Simulation summary

compound  symmetry  system  measured  theory  remark  calculated bandgap energy [eV]
PrAl2N3  Cmc21, No. 36  -  -  DFT (r2SCAN)  4f levels left out  1.98
BaGa2UCl8  Pmmm, No. 47  -  -  hybrid DFT (HSE06)  -  2.07
Ge2Si  P3m1, No. 156  -  -  LDA (VWN)  -  0.44
anatase TiO2  I41/amd  +1.5% uniaxial strain along [100]  unstrained TiO2 (anatase, I41/amd): band gap 3.2 eV (bulk value)  PBEsol+U  -  2.36
Hg2ZnSeTe2  I-4m2  -  -  TASK  -  0.42
RhPd2Sn  P4/mmm, No. 123  -  -  HSEsol  -  0.00
BiScIn2O6  R3  -  -  hybrid DFT (HSE06)  -  3.81
ScGaO3  R-3, No. 148  -  -  hybrid DFT (HSE06)  -  6.20
Al3BN3P  P3m1, No. 156  -  -  B3PW91  -  2.94
ordered Ta0.5Nb0.5Zn3  P4/mmm, No. 123  -  -  hybrid DFT (HSE06)  -  0.00
In6TeO12  R-3, No. 148  -  -  GW (G0W0@r²SCAN)  -  3.20
PdPb4  Ccce, No. 68  -  -  MS-PBEl  -  0.00
Cs2RbAg2GaS4  P21/c, No. 14  -  -  r²SCAN+rVV10  -  2.49
Rh3B2  R-3c  -  -  DFT (r2SCAN)  -  0.00
Fr2ScAgCl6 (110)  Fm-3m, No. 225  film thickness 7.3 Å  -  DFT-PBEsol  -  3.28
LaTa3O9  Pnma, No. 62  -  LaTa3O9 (perovskite): band gap 3.87 eV  GW (G0W0@r²SCAN)  -  4.60
CuSbAsTe  R-3m  -  -  hybrid DFT (HSE06)  -  0.00
CsLu7S11  Cmce, No. 64  r2SCAN+rVV10 optimized structure  -  B3LYP  -  3.21
Tb6Co2Ga  Immm, No. 71  -  -  DFT (r2SCAN)  4f levels left out  0.00
Cu3Se2Cl2  P2/m  -  -  hybrid DFT (HSE06)  -  0.00
Hg3S2Se  I-4m2, No. 119  -  -  hybrid DFT (HSE06)  -  0.18
Li2SO4·H2O  P21, No. 4  -  -  vdW-DF2  -  5.36
CoNi2Pt6  P-1, No. 2  -  -  DFT (r2SCAN)  -  0.00
SrCu2SiS3Se  P1  -  -  r²SCAN+D4  -  1.76
Sr2AsI (11-20)  R-3m, No. 166  film thickness 13.7 Å  -  HISS  -  1.86
Rb3NiO3  Cmcm, No. 63  -  -  hybrid DFT (HSE06)  -  2.81
cinnabar-type mercury(II) telluride  -  -  HgTe (F-43m): band gap 0 eV (a semimetal, at an unstated temperature)  hybrid DFT (HSE06)  -  1.21
C14H10ClN3Pd  C2/c, No. 15  -  -  hybrid DFT (HSE06)  -  2.65
BaCa2BiAs  P4mm, No. 99  -  -  hybrid DFT (HSE06)  -  1.77
AgPuBr4  C2/m, No. 12  -  -  r²SCAN+rVV10  -  1.02
SrCrSi4O10  P4/ncc, No. 130  -  -  hybrid DFT (HSE06)  -  4.33
Sr3Nb2O7  I4/mmm, No. 139  -  -  hybrid DFT (HSE06)  -  0.00